First-principles data

Task: estimate the r2SCAN+U and HSE06 result for triclinic BaCrF₈Sr₂ [P1̄, triclinic].
Answer: electronic permittivity 2.19, ionic permittivity 5.15, refractive index 1.48, birefringence 0.018, reflectance below the gap 0.037 and electronic polarisability 13.4 Å³ per formula unit

Q: What does HSE06 give for orthorhombic Ga₂LaO₆Y [Pmc2₁, orthorhombic]?
A: The electronic permittivity is 4.18, the refractive index is 2.04, the birefringence is 0.021, the reflectance below the gap is 0.118 and the electronic polarisability is 14.1 Å³ per formula unit.

Q: What does HSE06 give for tetragonal As₂CaO₈Zr [I4̄m2, tetragonal]?
A: The electronic permittivity is 3.45, the refractive index is 1.86, the birefringence is 0.150, the reflectance below the gap is 0.090 and the electronic polarisability is 15.9 Å³ per formula unit.

Q: What does r2SCAN give for orthorhombic LiNa₃O₇P₂ [C222₁, orthorhombic]?
A: The electronic permittivity is 2.32, the ionic permittivity is 5.03, the refractive index is 1.52, the birefringence is 0.009, the reflectance below the gap is 0.043 and the electronic polarisability is 11.1 Å³ per formula unit.

Task: estimate the r2SCAN and r2SCAN+rVV10 result for orthorhombic CdNaSb [Pnma, orthorhombic].
Answer: electronic permittivity 13.7, ionic permittivity 8.83, refractive index 3.70, birefringence 0.440, reflectance below the gap 0.331 and electronic polarisability 15.3 Å³ per formula unit

Q: What does HSE06 give for BiPS4 [Ibca]?
A: The electronic permittivity is 7.09, the refractive index is 2.66, the birefringence is 0.032, the reflectance below the gap is 0.206 and the electronic polarisability is 22.9 Å³ per formula unit.

Q: What does r2SCAN+U and HSE06 give for triclinic CaMoO₆Sc₂ [P1, triclinic]?
A: The electronic permittivity is 4.26, the ionic permittivity is 12.0, the refractive index is 2.06, the birefringence is 0.095, the reflectance below the gap is 0.120 and the electronic polarisability is 15.3 Å³ per formula unit.

Q: What does HSE06 give for triclinic Ba₂F₆O₂ [P1̄, triclinic]?
A: The electronic permittivity is 3.11, the refractive index is 1.76, the birefringence is 0.766, the reflectance below the gap is 0.077 and the electronic polarisability is 17.0 Å³ per formula unit.

Task: estimate the HSE06 result for layered perovskite O₄Sr₂Ti.
Answer: electronic permittivity 4.21, refractive index 2.05, birefringence 0.030, reflectance below the gap 0.119 and electronic polarisability 11.7 Å³ per formula unit
Measurements on O4Sr2Ti (I4/mmm) find an electronic permittivity of 4.5 (powder, infrared reflectivity fit).

Q: What does HSE06 give for rhombohedral DyRbS₂ [R3̄m, rhombohedral]?
A: The electronic permittivity is 4.37, the refractive index is 2.09, the birefringence is 0.192, the reflectance below the gap is 0.124 and the electronic polarisability is 13.6 Å³ per formula unit.